First-principles data

Q: What does r²SCAN give for KIr4Zn2P2 in P4/mmm?
A: The total magnetic moment per atom is 0.0 μ_B/atom.

Task: estimate the PBEsol result for RaSr3 in Pm-3m.
Answer: ω_log 4.6 meV and λep⟨(ħω)²⟩ 6 meV²

Task: estimate the r²SCAN+U result for UIrO6 in R-3.
Answer: calculated density 7.61 g/cc, ΔE vs. competing phases 106 meV/atom and total density of states (TDOS) at EF 0.14 per eV per atom

As measured, TaN (hexagonal) has a formation enthalpy of -252.5 kJ/mol, or -1.308 eV/atom.
Task: estimate the PBEsol result for θ-TaN.
Answer: ΔHf -1.3 eV per atom

Q: What does rev-vdW-DF2 give for TiTaSi4 in Amm2?
A: The D(E) averaged from about 0.4 eV below to about 0.4 eV above EF is 0.422 states/eV per atom.

Task: estimate the HSE06@PBE result for ordered MoS0.5Se1.5 in P3m1.
Answer: calculated Eg^dir 1.743 eV

Q: What does HSE06 give for KTl2AuO2 in Pnnm?
A: The calculated bandgap is 1.1 eV.

Task: estimate the EAM (force field) result for CuWMoAl in F-43m.
Answer: lowest q = 0 optical phonon frequency ν_opt (minus sign if imaginary) 158.7 1/cm

Q: What does r²SCAN give for CaTiN2 in P4/nmm?
A: The calculated density is 3.58 g/cc and the cohesive energy is 5.73 eV per atom.

Measurements on Pb2MoO5 (C2/m) find a band gap of 4.25 eV (single crystal, optical absorption edge).
Q: What does r²SCAN give for Pb2MoO5 in C2/m?
A: The calculated bandgap is 3.1 eV.

Task: estimate the r²SCAN+rVV10 result for MnSc2S4 in Fd-3m.
Answer: calculated smallest direct band-gap energy Eg,dir 1.54 eV

When unstrained NaNO2 (Imm2) is measured, the optical gap is 3.14 eV (single crystal, 298 K, approximate, optical absorption edge).
Q: What does GLLB-SC give for NaNO2 in Imm2 (biaxially strained by -0.5% in the (010) plane)?
A: The calculated Eg^dir is 4.606 eV.

In experiments on SiO2 (P42/mnm), the C44 is 252 GPa (stishovite (rutile structure), 298 K), the Poisson's ratio is 0.217 (stishovite, 298 K, isotropic aggregate average from single-crystal elastic constants), the longitudinal speed of sound is 11.771 km/s (stishovite, single crystal, 298 K, Hill average from single-crystal constants, Brillouin scattering), the transverse speed of sound is 7.36 km/s (stishovite, 298 K, isotropic average from elastic moduli) and the Debye temperature is 1183 K (single crystal, from elastic constants, mean sound speed from measured single-crystal elastic constants).
Task: estimate the PBEsol result for stishovite (SiO2).
Answer: single-crystal elastic constant C44 241.2 GPa, isotropic Poisson ratio (VRH) 0.210, aggregate compressional wave velocity VP 11.67 km s⁻¹, polycrystalline transverse sound velocity 7.074 km s⁻¹ and θD^el 1170 K

Q: What does r²SCAN+U+rVV10 give for KMnO2 in C2/m?
A: The energy of the lowest non-ferromagnetic order relative to the ferromagnetic state is -43.2 meV per magnetic atom.

In experiments on CdTe (F-43m), the hole mass is 0.72 mₑ (of the heavy hole), the shear modulus is 14.2 GPa, the Young's modulus is 35.9 GPa (ceramic, 298 K, hot pressed), the C11 is 55.7 GPa (zincblende, 77 K), the C12 is 37.4 GPa (293 K) and the C44 is 19.5 GPa.
Q: What does PBEsol give for zincblende CdTe?
A: The hole conductivity effective mass (directional harmonic mean) is 0.136 m0, the GH is 13.89 GPa, the Hill Young's modulus EH is 37.48 GPa, the single-crystal elastic constant C11 is 52.61 GPa, the single-crystal elastic constant C12 is 35.93 GPa and the single-crystal elastic constant C44 is 19.55 GPa.

Q: What does r²SCAN give for V7Rh in Im-3m?
A: The calculated density is 7.24 g/cc, the cohesive energy is 4.96 eV per atom and the total density of states (TDOS) at EF is 1.23 per eV per atom.

Task: estimate the r²SCAN+rVV10 result for SrSnSe2 in P2_1/m.
Answer: total magnetic moment per atom 0.0 μ_B/atom

Task: estimate the HSE06 result for CaCdSb2 in P21/m.
Answer: calculated bandgap 0.0 eV

In the lab, Pt (Fm-3m) shows a plasma energy of 5.1 eV.
Q: What does PBEsol give for face-centered cubic Pt?
A: The D(E) averaged from about 0.2 eV below to about 0.2 eV above EF is 1.784 states/eV per atom, the avg. Fermi velocity vF is 4.312 10⁵ m/s, the Drude ħω_p (rms average over x, y and z) is 8.882 eV and the orientation-averaged ρλ product is 3.446 10⁻¹⁶ Ω m².

Task: estimate the r²SCAN result for Sc2NS in P6_3/mmc.
Answer: r2SCAN square-wire resistivity ρ (w = 8 nm, T = 300 K) 27.9 μΩ·cm and density × phonon-limited electrical resistivity at 300 K 107.2 μΩ cm g/cm³

Q: What does CHGNet 0.3.0 (machine-learned potential) give for Ti2AlC MAX phase in P63/mmc (+2% biaxial strain in the (0001) plane)?
A: The atomic volume is 14 A^3/atom.

Experiment gives CsCl (Pm-3m) a = 4.12 Å (CsCl type, from d-spacing of (100), powder X-ray diffraction) and a density of 3.988 g/cm³ (single crystal, 298 K).
Q: What does PBEsol give for α-CsCl in Pm-3m?
A: The lattice parameter along the a axis is 4.063 Å, the calculated density is 4.168 g/cc, the avg. NN distance rNN is 3.519 Å and the average distance between Cl and its 8 nearest neighbours is 3.519 Å.

Task: estimate the r²SCAN linear response, Monte Carlo result for NaVAs in P4/nmm.
Answer: Néel point calculated by the linear-response method 180 K

Task: estimate the VASP (PBEsol with hybrid band edges) result for GaAs, doped with 10^17.6 cm⁻³ Be, grown at 600 °C with anion share 1 (remark: in holes, at the solubility limit).
Answer: common logarithm of the doping limit per cubic centimetre 19.28